Computed values

We ran r²SCAN on LaSbO4 in C2/c (at 600 K) and found that its grain-interior phonon thermal conductivity parallel to a at 100 nm grain size is 3.4 W m-1 K-1, its b-axis lattice thermal conductivity of a single 100 nm grain is 2.5 W m-1 K-1 and its κL ∥ c (within one 100 nm grain) is 3.4 W m-1 K-1.
When Cl₆CrCs₂Tl in Fm-3m is calculated with r²SCAN+U+rVV10, the energy above the hull (EAH) is 6 meV per atom, the mass per unit volume is 4.03 g/cm3 and the formation energy with SOC is -1.758 eV per atom.
When Bi₂Nb₁₁ in I4/mmm is calculated with PBEsol, the calculated bandgap is 0.00 eV.
When Ge₃Hf₂SiV₆ in C2 is calculated with PBEsol, the average volume per atom is 14.9 Å³/atom.
We ran r²SCAN on CdF₁₀Sr₄ in I4/m and found that its nearest-neighbour Cd–F distance is 2.39 Å and its nearest-neighbour Sr–F distance is 2.48 Å.
We ran PBEsol on PuPb in Cmmm and found that its Hill-averaged Poisson ratio is 0.315, its polycrystalline longitudinal elastic wave velocity vl is 2.652 km s⁻¹, its S-wave velocity of the polycrystalline material is 1.377 km s⁻¹ and its Debye temperature derived from elastic moduli is 154.0 K.
When PbTe₄Y₂ in Pnma is calculated with r²SCAN+rVV10 (remark: with spin-orbit coupling), the energy relative to competing phases is 42 meV per atom.
We ran r²SCAN+U on NaCrO2 in P63/mmc and found that its mass per unit volume is 4.34 g/cm3 and its energy relative to competing phases is 15 meV per atom.
When BaBr₄Pb in P4/mmm is calculated with r²SCAN+rVV10 shifted to the HSE06 gap, the ordinary index no at 589 nm (E ⊥ c) is 2.11 and the nc(589 nm) is 2.09.
When HfSc₂Zn₂ in Cmcm is calculated with r²SCAN, the plasma frequency is 2.82 eV, the rms band velocity at the Fermi level is 2.40 ×10⁵ m/s, the product of electrical resistivity ρ and carrier mean free path λ is 16.8 ×10⁻¹⁶ Ω m², the minimum plasma frequency is 1.77 eV, the ħω_p (max) is 3.37 eV and the resistivity × MFP along the best axis is 12.4 ×10⁻¹⁶ Ω m².
We ran r²SCAN+rVV10 on a-C-Si-N (6 at.% Si and 5 at.% N, balance C, 3.321 g/cc) (remark: a learned potential made the glass) and found that its Young's modulus E is 714 GPa, its average number of nearest neighbors per atom is 3.85, its mean bond distance is 1.576 Å, its formation energy relative to the pure elements is 0.565 eV per atom and its scalar pressure is 12 GPa.
We ran r²SCAN on the (011) face of O₆PdSe₂ in P2₁/c (terminated by O over Se and O) and found that its calculated surface band gap is 0.19 eV.
We ran r²SCAN on Ga₂Np in P6/mmm and found that its zz component of the Ga electric-field-gradient tensor in its principal axis system is -0.89 ×10²¹ V/m², its quadrupole asymmetry parameter for gallium is 0.85, its absolute value of the nuclear quadrupole coupling constant of gallium is 3.66 MHz and its highest Ga NQR frequency is 2.04 MHz.
When the (11-1) face of CaCu₂F₈Ga in C2/m (terminated by a half-occupied layer of Ca over F) is calculated with r²SCAN, the directionally averaged tensile surface stress is -0.2 N/m.
We ran r²SCAN on Rb2KMnH6 in Fm-3m and found that its effective valence band density of states (300 K) is 1.5e+21 cm⁻³ and its energy separation between the spin-up and spin-down valence-band maxima is 1.40 eV.
When C₅H₃CuIN₃S in P2₁/c is calculated with r²SCAN+rVV10 shifted to the HSE06 gap, the long-wavelength index of refraction is 1.98, the ε_inf is 3.92, the real refractive index (589 nm) is 2.08, the long-wavelength birefringence is 0.489, the birefringence value (Δn) at λ = 589 nm is 0.554 and the direct absorption onset at α = 1 μm⁻¹ is 2.53 eV.
When BClSe in Amm2 (uniaxial strain ∥ [010]: +2%, transverse dimensions constant) is calculated with HISS, the calculated min. direct gap is 3.379 eV.
When HfMgRh₂ in P4/mmm is calculated with r²SCAN, the resistivity–mean free path product along the worst axis is 40.8 ×10⁻¹⁶ Ω m².
When B₂C₂La₃O₂ in C2/m is calculated with MACE-MPA-0 (machine-learned potential), the lowest zone-center optical phonon frequency (negative if imaginary) is 37.18 1/cm.
When MgBeZnTe3 in P3m1 is calculated with r²SCAN, the electron effective mass is 0.17 m_0.
When trigonal MgI₂(01-11) on tetragonal K₂PtCl₄(111), lattice match 2 is calculated with r²SCAN+rVV10 with HSE06 band edges, the valence band offset Ev(MgI₂) − Ev(K₂PtCl₄) is 0.0329 eV and the conduction band offset Ec(MgI₂) − Ec(K₂PtCl₄) is 1.10 eV.
Experiment gives Si5V6 (Ibam) a volume of 13.22 Å³/atom (diffraction). We ran r²SCAN on Si₅V₆ in Ibam and found that its average volume per atom is 12.9 Å³/atom.
When K₂O₁₂TiW₃ in R-3m is calculated with r²SCAN, the zz component of the K electric-field-gradient tensor in its principal axis system is 0.056 ×10²¹ V/m², the quadrupole asymmetry parameter for potassium is 0.00, the absolute value of the nuclear quadrupole coupling constant of potassium is 0.082 MHz, the highest K NQR frequency is 0.041 MHz, the zz component of the Ti electric-field-gradient tensor in its principal axis system is -0.65 ×10²¹ V/m² and the quadrupole asymmetry parameter for titanium is 0.00.
We ran r²SCAN on Hg₃SSnTe₃ in Cm and found that its formation energy is -0.13 eV per atom.
We ran r²SCAN+rVV10 on SSr₃Te₂ in I4/mmm and found that its bulk elastic modulus is 40 GPa.
Measurements on O7Sb2Sr2 (Imma) find a band gap of 4.0 eV (weberite). We ran G0W0 with spin-orbit coupling on O₇Sb₂Sr₂ in Imma and found that its calculated bandgap is 4.05 eV.
We ran r²SCAN on HgO₆PV in P2₁/c and found that its energy gain on self-trapping of an excess electron is 0.54 eV and its energy of the self-trapped electron level below the conduction band edge is 1.43 eV.
When the (001) face of BCo₄Ge in Pnma is calculated with r²SCAN, the electron work function is 4.50 eV.
When bcc V(111) on a hexagonal WS₂(0001) substrate is calculated with r²SCAN+rVV10 (remark: this method failed a lab check: work of separation), the work of separation W_sep is 1.58 J/m2.
When Ga migration by the interstitial mechanism in TbGa2 in P6/mmm (path: the easiest) is calculated with r²SCAN on a learned potential's paths, the activation energy for migration is 0.41 eV.
We ran r²SCAN on LaNiSi2 in Cmcm and found that its mass per unit volume is 5.85 g/cm3, its energy relative to competing phases is -25 meV per atom, its cohesion energy is 5.31 eV per atom and its electronic density of states at the Fermi level N(EF) is 0.41 per eV per atom.
We ran HSEsol on Ca₃Se₄Sn in P4/mmm ((001) biaxial strain, ε = -2.4%) and found that its calculated bandgap is 0.35 eV.